Zn₀.₈₉₁Cd₀.₁₀₉S in F4̄3m, random solid solution; DFT-HSE06; calculated band gap: 3.2 eV
tetragonal Li₈N₂Te in I4₁md; DFT-HSE06; calculated band gap: 3.4 eV
orthorhombic CsMnThS₃ in Cmcm; DFT-HSE06; calculated band gap: 0.0 eV
orthorhombic Zr₂W₂C₃ in Imm2; DFT-r2SCAN; calculated band gap: 0.0 eV
monoclinic CsTlCoCl₆ in C2; DFT-HSE06; calculated band gap: 3.4 eV
Hf3Zn2In in P4/mmm, -0.5% uniaxial strain along [001]; DFT-PBEsol; calculated band gap: 0.0 eV
wurtzite InAs in P63mc, +3% uniaxial strain along [0001], other dimensions held; DFT-HSE06; calculated band gap: 0.2 eV; vs expt.: InAs (wurtzite, P63mc): band gap = 0.48 eV (nanostructure, 10 K, polarized photocurrent spectroscopy)
KZn(CO3)F in P-6c2; DFT-HSE06; calculated band gap: 6.3 eV
triclinic TlPuH₂Cl₈ in P1̄; r2SCAN+rVV10; calculated band gap: 0.9 eV
LaW4O12 in Im-3m; DFT-HSE06; calculated band gap: 0.0 eV
Cs5H4Br in C2/m; DFT-HSE06; calculated band gap: 3.9 eV
orthorhombic Sc₄As₃P in Cmmm; DFT-HSE06; calculated band gap: 0.0 eV